crystal & space group & case & measured & method & remark & result \\
\hline
uranyl molybdate & P2₁/c & - & - & HSE06 hybrid DFT & - & computed least direct gap 4.24 eV; computed band gap with spin-orbit coupling 3.97 eV \\
half-Heusler YNiSb & - & temperature: 300 & thermal conductivity 2.3 W/(m K) (300 K, lattice part) & r2SCAN meta-GGA & - & lattice thermal conductivity along c at 300 K by the Boltzmann equation in r2SCAN 9.10 W/(m K) \\
HfPd$_9$Ga$_2$ & P4/mmm, No. 123 & - & - & r2SCAN meta-GGA & - & interband ε2 (3 eV) 13; interband ε2 (5 eV) 7.3 \\
Y2CoTiO6 & P21/c & - & - & r²SCAN+U & - & electron effective mass 3.40 electron masses \\
4Hb-TaS2 & P63/mmc & -2.25% biaxial strain in the (11-20) plane & - & rVV10 & - & lowest optical phonon at the zone centre (negative if imaginary) 22.84 cm⁻¹ \\
CaGaAs & Pnma, No. 62 & - & - & HSE06 hybrid DFT & - & computed band gap 0.0 eV \\
ordered Mg$_{0.5}$Hg$_{0.5}$S & R$\bar{3}$m, No. 166 & - & - & r2SCAN meta-GGA & - & computed least direct gap with spin-orbit coupling 2.40 eV \\
Cs$_2$Te$_2$ & Pbam, No. 55 & - & - & r²SCAN+rVV10 & - & formation energy -1.1 eV per atom \\
Cu3As & Pm-3n & - & Cu3As (phase not stated): formation enthalpy -2.8 kcal/mol, or -0.0304 eV/atom (298 K) & r2SCAN meta-GGA & - & formation energy 0.1 eV per atom \\
LiSr2AuO4 & P4/mmm & - & - & WC & - & hole mass (harmonic mean over directions) 1.290 m_e \\
Zn$_3$WN$_4$ & I$\bar{4}$2m, No. 121 & - & - & HISS & - & lowest optical phonon at the zone centre (negative if imaginary) 157.8 cm⁻¹ \\
Mg2IrIn & P63/mmc & - & - & r2SCAN meta-GGA & - & elastic constant (C11) 167 GPa; elastic constant (C12) 115 GPa; elastic constant (C13) 42.3 GPa; elastic constant (C33) 152 GPa; elastic constant (C44) 20.9 GPa \\
NaSbF6 & Fm-3m & holes & - & HSE06 + SOC & The holes are so heavy that they may hop rather than move in bands, which the calculation assumes & Seebeck coefficient at 900 K (doping 1e+18 per cm³) 904 μV/K; Seebeck coefficient at 900 K (doping 1e+19 per cm³) 705 μV/K; Seebeck coefficient at 900 K (doping 1e+20 per cm³) 507 μV/K; Seebeck coefficient at 900 K (doping 1e+21 per cm³) 308 μV/K \\
niobium monosulfide (NbS) & P$\bar{6}$m2, No. 187 & Fe$_\text{Nb}$, Fe doping level: 12.5% & - & PBEsol+DMFT & - & largest lasting moment of a d shell in the paramagnet 1.357 μB; largest instantaneous moment of a d shell 2.097 μB \\
a-Zn$_{0.44}$Si$_{0.3}$W$_{0.2}$In$_{0.06}$O$_{1.73}$ & - & - & - & r²SCAN+rVV10 & a learned potential made the glass; this method failed its lab check; its conductivities tend to be low & Allen-Feldman thermal conductivity at 300 K 0.575 W/(m K); thermal diffusivity at 300 K 0.264 mm²/s \\
ZrCoNi$_4$ & F$\bar{4}$3m, No. 216 & - & - & r2SCAN meta-GGA & - & formation energy -0.3 eV per atom \\
InSbS$_4$ & P2/m, No. 10 & - & - & derived from HSE06, and from the study of doping limits (r²SCAN+rVV10, against HSE06's band edges) & - & span between the two doping limits 0.78 eV \\
PbSeBr$_6$ & R$\bar{3}$, No. 148 & - & - & HSE06 hybrid DFT & - & computed band gap 1.7 eV \\
Mg$_2$Ag$_8$Zn & Imm2, No. 44 & - & - & r2SCAN meta-GGA & - & resistivity times mean free path along worst axis 11.4 ×10⁻¹⁶ Ω m² \\
cementite-type Cr$_3$C & - & (001) surface plane, 8.9 Å thick & - & r²SCAN+rVV10 & - & surface energy 3.4 J/m² \\
tetragonal MgF$_2$(100) grown on tetragonal NdOBr(001) & - & - & - & r²SCAN+rVV10 & - & work of separation 0.149 J/m²; shortest distance across 2.97 Å; interface dipole -0.0713 eV \\
CaZn$_2$O$_3$ & P31m, No. 157 & - & - & HSE06 hybrid DFT & - & computed smallest direct gap 3.167 eV \\
Mg2Pd & Fd-3m & - & - & r2SCAN meta-GGA & without LO-TO splitting & highest zone-center phonon 305 cm⁻¹ \\
ScZr2Au3 & Cmmm & - & - & r2SCAN meta-GGA & - & magnetic moment 0.2 μB per atom \\